First-principles data

We ran vdW-DF2 on KAgO2 [Cmcm] (remark: doubtful: it relaxed to a cell whose proportions differ from the given one's by over 8%) and found that its volume is 20.0 Å³ per atom.

When MgRuGe [P4/nmm] is calculated with DFT-r2SCAN, the volume is 17.2 Å³ per atom.

We ran PET-OMat-S (machine-learned potential) on copper(I) antimonide (Cu₃Sb) [I4/mmm] and found that its volume is 14.8 Å³ per atom.

When Ni₃RuSb₃ [Cmcm] is calculated with r2SCAN+rVV10, the volume is 16.2 Å³ per atom.

When beryllium monoxide (BeO) [P4₂/mnm] (-1% (001) biaxial strain) is calculated with DFT-PBEsol, the volume is 7.1 Å³ per atom. As measured, unstrained BeO (P42/mnm) has a volume of 6.97 Å³/atom (diffraction).

We ran DFT-r2SCAN on Y₅ScIn₃ [P6̄2m] and found that its volume is 27.6 Å³ per atom.

When MgTl₂SiTe₄ [I4̄2m] is calculated with PET-OMat-S (machine-learned potential), the volume is 33.0 Å³ per atom.

When InAl₂CrS₆ [C2/c] is calculated with DFT-r2SCAN, the volume is 20.2 Å³ per atom.

We ran MACE-MPA-0 (machine-learned potential) on CsRb₃Gd₄Se₈ [R3̄m] and found that its volume is 32.7 Å³ per atom.

We ran DFT-r2SCAN on Sc₃₇Si₃₀S₇ [Amm2] and found that its volume is 18.9 Å³ per atom.

When Ti₂Ru [P3̄m1] is calculated with DFT-r2SCAN, the volume is 15.2 Å³ per atom.

When Ga₂TiO₄Se [Pbcm] is calculated with r2SCAN+U+rVV10, the volume is 14.2 Å³ per atom.

When indium monophosphide (InP) [P6₃/mmc] is calculated with DFT-PBEsol, the volume is 20.7 Å³ per atom. In experiments on InP (F-43m), the volume is 25.03 Å³/atom (diffraction).

We ran DFT-PBEsol on Ta4Nb2C3 [P3m1] and found that its volume is 13.7 Å³ per atom.

We ran DFT-r2SCAN on Tl₂Sb₂O(AsO₄)₂ [P2₁/c] and found that its volume is 19.3 Å³ per atom.

When GaSeBr [Pmn21] is calculated with r2SCAN+rVV10, the volume is 27.4 Å³ per atom.